Simulation summary

wurtzite BAs in P63mc, at 8 GPa by PET-OMAD-S+D3(BJ) (machine-learned potential) -> average volume per atom 12.7 A^3/atom [experimental value: BAs (F-43m) at ambient pressure: volume = 13.63 Å³/atom (diffraction)]
K2Li2IrO4 in C2/m, monoclinic by r2SCAN -> distance to the convex hull 44 meV atom⁻¹, cohesive energy (E_coh) 4.13 eV per atom, calculated density 5.36 g/cm^3, formation energy with SOC -1.546 eV per atom, cohesive energy with SOC 4.06 eV per atom
NaTaO2 in P63/mmc, hexagonal by r2SCAN -> calculated minimum vertical band gap in the presence of SOC 1.89 eV
Ca5Cu2Ga in I4/mcm, tetragonal by r2SCAN -> plasma energy ħω_p 2.4 eV, Fermi-surface rms of the electron group velocity 0.32 ×10⁶ m/s, logarithmic average phonon frequency ω_log 10 meV, α²F(ω)/ω-weighted RMS phonon energy 13 meV, product λ⟨ω²⟩ of electron-phonon coupling strength and mean-square phonon energy 51 meV², phonon energy at which the cumulative electron-phonon coupling λ(ω) reaches half its total 11 meV
YCoSi2 in Cmcm by r2SCAN -> relative change in cell parameter a (%) for a relative volume change of 1% 0.45, Δb/b (%) per 1% ΔV/V 0.26, Δc/c (%) per 1% ΔV/V 0.29
Hf5Fe4Ir in P4/mmm, tetragonal by r2SCAN -> magnitude of the Fe spin magnetic moment with spin-orbit coupling 1.18 μ_B, magnitude of the Ir spin magnetic moment with spin-orbit coupling 0.20 μ_B
Sr2CmRuO6 in P21/c, monoclinic by r2SCAN -> absolute difference between majority- and minority-spin VBM energies 0.34 eV, opposite-spin conduction band edge above the CBM 2.52 eV
LaSc3S4 in Pm-3m, cubic by HSE06 -> average volume per atom 19.9 A^3/atom
Ag3GaAl in Cmcm, orthorhombic by r2SCAN -> unsigned quadrupole coupling constant (QCC) of Al 6.41 MHz, highest nuclear quadrupole resonance frequency of aluminum 1.82 MHz
Ba2UCuO6 in Fm-3m, cubic by PBEsol -> calculated density 7.784 g/cm^3, mean nearest-neighbour distance 2.242 angstrom, lattice parameter along the a axis 8.309 angstrom, ⟨dNN⟩ (Cu site, 6-fold coordination) 2.089 angstrom
Au(111)/Ta2O5(111) stack by r2SCAN+rVV10 (remark: this method failed a lab check: a work of adhesion's change between two substrates) -> work of separation W_sep 0.53 J/m^2, W_adh (upper limit 2 × metal surface energy) 0.53 J/m^2, angle of contact 124 deg
Cs2SrP2O7 in C2/c, monoclinic by r2SCAN shifted to the HSE06 gap -> direct absorption onset at α = 1 μm⁻¹ 7.62 eV, calculated optical absorption onset relative to Eg 0.88 eV, direct absorption onset at α = 10 μm⁻¹ 8.21 eV, α_dir(589 nm) 0.00 per μm, ideal solar conversion efficiency of a 0.5 micron thick PV cell without phonon-assisted absorption 0.0 %
non-crystalline Si33.33O66.67 (at.%), substitutional La impurity at the Si site (La_Si), mean over sites by HSE06 (remark: this method missed its lab check; a learned potential made the glass; HSE06 spreads holes too much in silica) -> E_vert(0→-1) referenced to the valence band maximum 4.62 eV, E_CBM − ε_vert(0→-1) 2.87 eV, E_vert(-1→0) referenced to the valence band maximum 1.24 eV, E_CBM − ε_vert(-1→0) 6.25 eV
NaTbSe2 in R-3m, electrons by r2SCAN + SOC -> absolute Seebeck coefficient S(T = 600 K) at doping level N = 1e+18 cm⁻³ -617 μV K⁻¹, absolute Seebeck coefficient S(T = 600 K) at doping level N = 1e+19 cm⁻³ -419 μV K⁻¹, absolute Seebeck coefficient S(T = 600 K) at doping level N = 1e+20 cm⁻³ -228 μV K⁻¹, absolute Seebeck coefficient S(T = 600 K) at doping level N = 1e+21 cm⁻³ -79 μV K⁻¹
BaP2O4H4 in Ccce, orthorhombic by MS-B86bl -> me* 0.74 m_0
MgPtZn4 in P6/mmm, hexagonal by r2SCAN -> optical reflectivity R at 450 nm 63 %, optical reflectivity R at 550 nm 66 %, optical reflectivity R at 633 nm 71 %, optical reflectivity R at 650 nm 70 %